Simulation summary

We ran r²SCAN+rVV10 on Cr(110) on NbB(010) (CrB structure) and found that its work of separation is 4.15 J/m², its work of adhesion (at most twice the metal's surface energy) is 4.15 J/m², its contact angle is 71 degrees and its spacing is 2.35 Å.

We ran DFT-PBEsol on 6H-silicon carbide (+1.6% (0001) biaxial strain) and found that its energy relative to the unstrained cell is 9.436 meV/atom and its mean in-plane stress, positive in tension is 8.922 GPa.

We ran r²SCAN+U+rVV10 on ZnNi$_2$O$_5$ (space group Pmmn) and found that its log moment slope with log volume is 0.16 and its hydrostatic bulk modulus is 34.4 GPa.

When La at the Ca position in Ca$_2$SnO$_4$ (calcium orthostannate) (space group Imma) (crystallographic site 4e, x/a = 0, y/b = 0.25, z/c = 0.61) is calculated with r²SCAN with HSE06 band edges, the transition level above valence band (+1/0) is 3.68 eV and the transition level below conduction band (+1/0) is 0.06 eV.

We ran DFT-r2SCAN on Ba2Zn4AlSi3 (space group P-4m2) and found that its plasma frequency is 3.70 eV, its rms Fermi velocity is 6.86 ×10⁵ m/s, its resistivity times mean free path is 28.6 ×10⁻¹⁶ Ω m², its lowest plasma frequency is 1.30 eV, its highest plasma frequency is 4.44 eV and its resistivity times mean free path along best axis is 20.6 ×10⁻¹⁶ Ω m².

We ran DFT-r2SCAN on C$_{17}$H$_{17}$N$_3$O (space group P2$_1$) and found that its r2SCAN gap without the coupling is 3.72 eV.

When a neutral H interstitial in CsAcSSe (space group R3m) (28-atom cell) is calculated with DFT-PBEsol (remark: doubtful), the net spin moment of the cell is 1 μB.

When Li2AgSn (space group F-43m) is calculated with DFT-r2SCAN, the states at the Fermi level is 0.26 per eV per atom.

When a (010)-oriented Al$_6$MoNb surface (space group C2/m) (3.9 Å thick film) is calculated with DFT-PBEsol, the work function is 4.30 eV.

We ran DFT-r2SCAN on FeCaOSe (space group Cmc2$_1$) and found that its largest atomic moment is 3.03 μB, its magnetisation is 0.00 T and its lead of parallel spins over the best other order is -122 meV per magnetic atom. Measurements on it find an ordered moment of 3.52 μB (for Fe, 5 K, powder neutron diffraction).

We ran r²SCAN+rVV10 on the P$\bar{3}$m1 Sm$_2$O$_2$Se(01$\bar{1}$1)/P$\bar{4}$3m Cu$_3$VSe$_4$(100) interface and found that its shortest distance across is 2.43 Å.

We ran DD-RSH-CAM on Ba5Nb4O15 (space group P-3m1) and found that its calculated band gap by DD-RSH-CAM is 5.10 eV. Measurements on Ba5Nb4O15 (P-3m1) find a band gap of 3.78 eV (powder, diffuse reflectance).

When Ag$_3$MgBa$_2$Sb$_4$ (space group P$\bar{4}$m2) is calculated with r²SCAN+rVV10, the interband ε2 (3 eV) is 16 and the interband ε2 (5 eV) is 7.5.

When PtIrRh$_2$La$_6$ (space group R3) is calculated with DFT-r2SCAN, the plasma frequency is 2.35 eV, the rms Fermi velocity is 3.00 ×10⁵ m/s, the resistivity times mean free path is 28.6 ×10⁻¹⁶ Ω m², the lowest plasma frequency is 2.31 eV, the highest plasma frequency is 2.44 eV and the resistivity times mean free path along best axis is 28.1 ×10⁻¹⁶ Ω m².

We ran DFT-HSE06 on the (001) surface of PtGeTe (space group P213) (15.6 Å film) and found that its calculated smallest direct gap is 0.551 eV.

When FeOF (iron oxyfluoride) (space group Pmn2$_1$) is calculated with r²SCAN+U (remark: without LO-TO splitting), the top optical phonon is 734 cm⁻¹.